Experimental results

| formula | volume of the conventional unit cell [Å³], measured |
|---|---|
| YbAu2 (I4/mmm, 6 atoms per cell, diffraction) | 117.2 |
| Mn4N (Fe4N type, Pm-3m, Z = 1, N-rich limit of homogeneity range) | 57.87 |
| AuI (tetragonal, P42/ncm, Z = 4, powder) | 259.8 |
| CeHg (CsCl type, Pm-3m, 2 atoms per cell) | 55.57 |
| C8H10CoN4O6S2 (P-1, Z = 1, 300 K, diffraction) | 312.3 |
| HgCr2S4 (spinel, Fd-3m, 56 atoms per cell) | 1072 |
| U (γ, bcc, Im-3m, 2 atoms per cell, 1223 K, X-ray diffraction) | 44.55 |
| TiN (Fm-3m, 8 atoms per cell, powder, diffraction database) | 76.28 |
| CsSnBr3 (Pm-3m, Z = 1, powder, 300 K) | 195.5 |
| Pb2Ni3S2 (shandite, R-3m, hexagonal axes, 21 atoms per cell) | 367.6 |
| CuC4N2H5S3 (P21/c, 60 atoms per cell, 293 K, diffraction) | 781.2 |
| TaS2 (2s, P63/mmc, 6 atoms per cell) | 115.2 |